* AcHCl2 (P21/m): r2SCAN electron density of states mass 3.2 m_e, effective density of conduction states at 300 K 1.5e+20 per cm³, distance to the next conduction band 0.34 eV, hole mass 1.7 m_e, hole density of states mass 3.1 m_e, effective density of valence states at 300 K 1.4e+20 per cm³
* CsEuO2 (P63/mmc): r2SCAN magnetisation 0.90 T
* ordered Mg0.5Cd0.5GeP2 (I-4): r2SCAN shear modulus 37.0 GPa, Young's modulus 94.9 GPa, Poisson ratio 0.28, density 3.79 g/cm³, hydrostatic bulk modulus 72.6 GPa, universal anisotropy index 0.74
* Ta3WSe8 (Cm): HSE06 sizes of the largest moments within atomic spheres (Ta) 0.27 μB
* Fr3UCl6 (P21/c): r²SCAN+U energy above hull 0.0 meV/atom, density 4.40 g/cm³
* ScPaS3 (Cmcm): r²SCAN shifted to the HSE06 gap refractive index at 589 nm (along a) 1.53, refractive index at 589 nm (along b) 1.55, refractive index at 589 nm (along c) 1.75
* tetragonal SrHfO3 (I4/mcm), +2% biaxial strain in the (001) plane: HSE06 calculated smallest direct gap 5.670 eV [lab value: SrHfO3 (Pnma): band gap 6.1 eV (film, spectroscopic ellipsometry)]
* Ni6InBi (P4/mmm): r2SCAN absorption of a small sphere in water (400 to 700 nm) 21 μm²/μm³, absorption of a small sphere in water (700 to 1350 nm) 2.8 μm²/μm³
* BaGeAs2O8 (C2/m): PBEsol lowest optical phonon at the zone centre (negative if imaginary) 53.16 cm⁻¹
* InSb (100) covered by MgO (100): r²SCAN+rVV10 with HSE06 band edges valence offset (film less substrate) -3.26 eV, conduction offset (film less substrate) 3.34 eV
* alpha-ZnMoO4(010) surface, O-terminated, with 2 O and Mo beneath, from the bulk band edges: r2SCAN surface electron affinity 4.89 eV
* Mg2Zn2OTe3 (Cm): PBEsol calculated smallest direct gap 0.180 eV
* Ni2AuIn (I-4m2): r2SCAN volume 14.5 Å³ per atom
* Rb2KNb3O9 (P3m1), at 6 GPa: PET-OMat-S+D3(BJ) (machine-learned potential) volume 13.1 Å³ per atom
* Ti3MoSi2 (Fmm2), +1% uniaxial strain along [010]: MACE-MPA-0 (machine-learned potential) lowest optical phonon at the zone centre (negative if imaginary) 104.3 cm⁻¹
* I41/amd Sn(100) on Fm-3m GeTe(110): r²SCAN+rVV10 (remark: this method failed a lab check: work of separation) work of separation 0.623 J/m²